Calculated properties

* GaAlO3 (R32, #155): hybrid DFT (HSE06) theoretical VBM–CBM gap 6.03 eV; vs measured: GaAlO3 (alloy, R-3c): band gap = 6.45 eV (film, XPS energy-loss onset)
* NaCl-type caesium bromide: DFT (r2SCAN) theoretical VBM–CBM gap 4.90 eV; vs measured: CsBr (Pm-3m): band gap = 7.3 eV
* VCoSi (F-43m, #216): hybrid DFT (HSE06) theoretical VBM–CBM gap 1.50 eV
* InAlGa2S6 (Cm): HSE06@PBE theoretical VBM–CBM gap 2.51 eV
* Cs2KLaF6 (Fm-3m, #225): hybrid DFT (HSE06) theoretical VBM–CBM gap 8.10 eV
* potassium tetrafluoridobromate(III) (I4/mcm, #140): HSE06@PBE theoretical VBM–CBM gap 5.01 eV
* LaTiTaO6 (Cm, #8): r2SCAN+rVV10 theoretical VBM–CBM gap 3.94 eV
* MgZn2O3 (I-4m2, #119): HSE06@PBE theoretical VBM–CBM gap 3.24 eV; vs measured: MgZn2O3 (alloy, P63mc): band gap = 3.99 eV (film, optical transmission)
* Nd3B2N4 (Immm, #71): DFT (r2SCAN) (remark: 4f levels left out) theoretical VBM–CBM gap 0.00 eV
* HfTiNi2Sn2 (P-4m2): DFT (PBE) theoretical VBM–CBM gap 0.46 eV
* hexagonal InGaO3 (P63/mmc), at 6 GPa: HSE06@PBE theoretical VBM–CBM gap 3.40 eV; vs measured: InGaO3 (β-Ga2O3 type, C2/m) at ambient pressure: band gap = 3.3 eV (approximate)
* BiSb3Se3Te3 (Cm, #8), freestanding sheet, 2-layer-thick film: LAK theoretical VBM–CBM gap 0.57 eV
* indium monophosphide, under uniaxial strain of -1% in the [111] direction: hybrid DFT (HSE06) theoretical VBM–CBM gap 1.30 eV; vs measured: unstrained InP (sphalerite, F-43m): band gap = 1.35 eV (at Γ)
* Cs2TlIn2 (I4/mmm, #139): DFT (PBE) theoretical VBM–CBM gap 0.00 eV
* zinc-blende magnesium telluride: DFT-LDA theoretical VBM–CBM gap 2.39 eV; vs measured: band gap = 3.4 eV (zincblende, direct, low temperature)
* Li2PoO3 (C2/m, #12): DFT (r2SCAN) theoretical VBM–CBM gap 2.25 eV